Calculated properties

A Si vacancy (VSi) in HP2-SiS2 in No. 14 (site 4e at 0.06 0.14 0.34, in the growth that favours it most) was studied in r2SCAN with HSE06 band edges, where its E_f(q = +2, EF = E_VBM) equals 0.32 eV, its E_f(q = +1, EF = E_VBM) equals 1.01 eV, its E_f(q = 0, EF = E_VBM) equals 2.02 eV, its E_f(q = -1, EF = E_VBM) equals 4.88 eV, its E_f(q = -2, EF = E_VBM) equals 7.51 eV and its E_f(q = -3, EF = E_VBM) equals 11.43 eV.

Cr2V in No. 12 was studied in r2SCAN+rVV10, where its volume equals 11.8 Å³/atom.

3R-GaSe (+2% uniaxial strain along [1-100]) was studied in DFT (LDA), where its lowest q = 0 optical phonon frequency ν_opt (minus sign if imaginary) equals 54.97 cm^-1.

Within DFT-r2SCAN, Y2GeO5 in No. 36 (+2% biaxial strain in the (001) plane, other dimensions held) (remark: without LO-TO splitting) is found to have a highest Γ-point phonon frequency of 812 cm^-1.

Cu2NiMn in No. 119 was studied in DFT-r2SCAN, where its μ_0M_s equals 1.08 T and its spin polarization at the Fermi level equals -13 %.

AgAu2Zn in P4/mmm was studied in DFT-r2SCAN, where its volume equals 16.5 Å³/atom.

Within vdW-DF2, monoclinic SnCu2S3 is found to have a formation energy per atom of -0.41 eV atom⁻¹. Experimentally, SnCu2S3 (Cc) has a formation enthalpy of -0.4557 eV/atom (powder, measured enthalpy of 2CuS + SnS reaction).

RhNiLa2 in No. 11 was studied in DFT-r2SCAN, where its formation energy per atom equals -0.53 eV atom⁻¹.

Within DFT-r2SCAN, Ga9RbCs2 in No. 119 is found to have a VB1–VB2 splitting of 0.44 eV.

Within DFT-r2SCAN, Ga3Y4 in No. 148 is found to have a 4d-projected local density of states at the Fermi level per eV per yttrium atom of 0.79, a 4s-projected local density of states at the Fermi level per eV per gallium atom of 0.025 and a 4p-projected local density of states at the Fermi level per eV per gallium atom of 0.37.

ReK2I2Cl4 in No. 139 was studied in r2SCAN+rVV10, where its largest spin magnetic moment in an atom-centered sphere equals 1.81 μ_B.

Mg2(PO4)(OH)·3H2O in P21/c was studied in DFT-r2SCAN, where its elastic tensor component C46 equals 1.5 GPa.